{"formula": "FeRh₄Zn₂In", "sg": "P4/mmm", "xc": "r2SCAN meta-GGA", "CIE 1976 lightness": 80, "CIELAB a* (+ red, − green)": 0.00, "color parameter b*": -1, "chroma (C*_ab)": 1}
{"formula": "CdZnGa4S8", "sg": "P-4", "xc": "r2SCAN meta-GGA", "ab-plane effective electron mass [m_e]": 0.24, "conduction-band effective mass along c [m_e]": 0.28}
{"formula": "cubic VRh₃ (110)/trigonal Ni₂In₃ (0001) interface", "xc": "r2SCAN+rVV10", "ideal work of separation (W_sep) [J/m2]": 3.74, "minimum interfacial distance [Å]": 2.61, "Φ(film) − Φ(substrate) [eV]": -0.0296}
{"formula": "Sc2VCo3", "sg": "P63/mmc", "xc": "r2SCAN meta-GGA", "shear modulus G [GPa]": 57.3, "elastic modulus (E) [GPa]": 150, "Poisson ratio": 0.31, "density ρ [g cm⁻³]": 6.38, "bulk modulus of elasticity [GPa]": 129, "Ranganathan–Ostoja-Starzewski anisotropy index": 1.1}
{"formula": "CoTeI", "sg": "Pmmn", "case": "sheet, 1 layer", "xc": "rVV10", "cleavage energy [J/m2]": 0.40}
{"formula": "Ag4NiF6", "sg": "P4/mnc", "xc": "HSE06 hybrid DFT", "computed smallest valence-to-conduction band separation at the same k-point [eV]": 2.57}
{"formula": "NpRh2Ge2", "sg": "I4/mmm", "case": "+1.5% uniaxial strain along [001]", "xc": "HSE06 hybrid DFT", "D(E) averaged from about 0.2 eV below to about 0.2 eV above E_F [states/eV per atom]": 0.335, "spin polarization near E_F [%]": 6.43, "maximum site-projected spin moment [μB]": 3.811}
{"formula": "La4NiMn3O12", "sg": "P-1", "xc": "r2SCAN+U", "density ρ [g cm⁻³]": 6.77, "E_compound − E_competing phases [meV/atom]": 1, "electronic density of states at the Fermi level N(E_F) [per eV per atom]": 0.06}
{"formula": "BaCaTi₂O₆", "sg": "Amm2", "xc": "r2SCAN meta-GGA", "electron effective mass in the lightest direction [m_e]": 0.57, "electron effective mass in the heaviest direction [m_e]": 31.41, "energy separation to the next conduction band at the CBM [eV]": 1.32, "minimum CB to CB+1 separation ΔE_min around the CBM [eV]": 1.08, "abs(E_c↑ − E_c↓) [eV]": 0.00, "minimum eigenvalue of the hole effective-mass tensor [m_e]": 0.97}
{"formula": "VCo₃", "sg": "P6₃/mmc", "xc": "r2SCAN meta-GGA", "average volume per atom [Å3/atom]": 10.8, "experimental value": "VCo3 (P6/mmm): volume 11.21 Å³/atom (diffraction)"}
{"formula": "hexagonal NbN (10-10)/cubic Li₂Te (111) interface, coincidence cell 2", "xc": "r2SCAN+rVV10", "minimum interfacial distance [Å]": 2.05, "dipole potential step across the interface [eV]": 1.07}
{"formula": "KOCN", "sg": "Ima2", "xc": "HSE06 hybrid DFT", "computed smallest valence-to-conduction band separation at the same k-point [eV]": 6.47, "computed band gap with SOC [eV]": 6.36}